At the DD-RSH-CAM level, orthorhombic Sr2CdPSb [Cmc21] (lattice fixed to that of Sr2CdAsSb) shows a calculated electronic band gap of 1.01 eV.

According to HSE06, NiPtSi [P4/nmm] has a calculated electronic band gap of 0.00 eV. As measured, NiPtSi (P-62m) has a band gap of 0 eV (metallic, no gap).

At the QSGW level, rutile magnesium fluoride [P42/mnm] ((110) plane strained biaxially by +1%) shows a calculated electronic band gap of 13.65 eV. When unstrained MgF2 (P42/mnm) is measured, the optical gap is 11.8 eV (single crystal).

At the evGW@r2SCAN level, cubic Cs2SnF6 (cesium hexafluorostannate) [Fm-3m] shows a calculated electronic band gap of 11.43 eV.

At the HSE06 level, tetragonal CoPdPtAu [P4mm] shows a calculated electronic band gap of 0.00 eV.

According to PBEsol, orthorhombic Hf3TiCN3 [Immm] has a calculated electronic band gap of 0.00 eV.

At the r2SCAN+U level, Ca3Fe2Mo2O12 [P1] shows a calculated electronic band gap of 2.14 eV.

At the r2SCAN level, tetragonal MgPt3Zn2 [P4/mmm] shows a calculated electronic band gap of 0.00 eV.

According to r2SCAN, trigonal Ag5MgSbO6 [P-31c] has a calculated electronic band gap of 0.36 eV.

At the LDA level, orthorhombic BaPtGaSn2 [Imm2] shows a calculated electronic band gap of 0.00 eV.

At the HSE06 level, Ba3Rh2H12 [P-3m1] shows a calculated electronic band gap of 4.05 eV.

At the LDA level, trigonal Al2BPAs2 [P3m1] (at 9 GPa) shows a calculated electronic band gap of 0.46 eV.

According to HSE06, C13H14Cl2N2Pb [P21/m] has a calculated electronic band gap of 4.05 eV.

At the WC level, Nb3Zn [Pm-3n] shows a calculated electronic band gap of 0.00 eV.

According to HSE06, monoclinic Na4MgH6 [Cc] has a calculated electronic band gap of 4.30 eV.

According to HSE06, triclinic Mg2Si3GeO10 [P-1] has a calculated electronic band gap of 6.18 eV.

According to r2SCAN+D3(BJ), CH4N2S [P21/c] (at 2 GPa) has a calculated electronic band gap of 4.54 eV.

According to r2SCAN, MgRhIrZn [F-43m] has a calculated electronic band gap of 0.00 eV.

According to r2SCAN, tetragonal BaMg9Al2 [I41/amd] has a calculated electronic band gap of 0.00 eV.

According to HSE06, orthorhombic ordered Mg0.6Zn0.4O [Immm] (at 6 GPa) has a calculated electronic band gap of 4.72 eV.

According to HSE06, cubic Cr3Co [Pm-3n] (under uniaxial strain of -0.8% in the [001] direction) has a calculated electronic band gap of 0.00 eV.

At the HSE06 level, cubic CaMgAgY [F-43m] (under uniaxial strain of +2.4% in the [110] direction) shows a calculated electronic band gap of 0.00 eV.

According to r2SCAN, orthorhombic Ir2In2B [Immm] has a calculated electronic band gap of 0.00 eV.

At the HSE06 level, monoclinic C4H8Cl2GeO2 [C2/c] shows a calculated electronic band gap of 5.22 eV.